r²SCAN predicts that monoclinic Al2Cu4Pt in C2/m, No. 12 has a net magnetization of 0.00 μ_B/atom.
vdW-DF predicts that cubic NiSi2 in Fm-3m, No. 225 (-2.25% uniaxial strain along [001]) has a density of states within about 0.2 eV of the Fermi energy of 0.310 states/eV per atom, a Fermi-surface average of v_F of 7.137 10⁵ m/s, an E_strained − E_unstrained of 1.327 meV/atom and a σ_uniaxial (tensile > 0) of -1.411 GPa.
GLLB-SC gives cubic Li3Sb in Fm-3m, No. 225 (+5.4% shear strain between [001] and [110]) a calculated E_gap of 1.41 eV. Measurements on unstrained Li3Sb (β, Fm-3m) find a band gap of 1.25 eV.
r²SCAN gives monoclinic BiO4I in P2_1, No. 4 a density of 6.60 g/cm³, a formation energy ΔE_cp relative to the most competing phases of 76 meV/atom and an atomization energy per atom of 3.20 eV atom⁻¹.
GGA-PBEsol predicts that orthorhombic GeTiO2Se in Pmm2, No. 25 has a calculated lowest direct band-gap energy E_dir of 0.573 eV.
r²SCAN gives VPtSi in Pnma a net magnetization of 0.00 μ_B/atom.
r²SCANh gives orthorhombic Th2BiON in Cmme, No. 67 an E_form of -2.43 eV atom⁻¹.
r²SCAN+rVV10 gives orthorhombic BaBr2 in Pbcm, No. 57 a V/N of 36.3 Å^3/atom. As measured, BaBr2 (Pnma) has a volume of 33.90 Å³/atom (diffraction).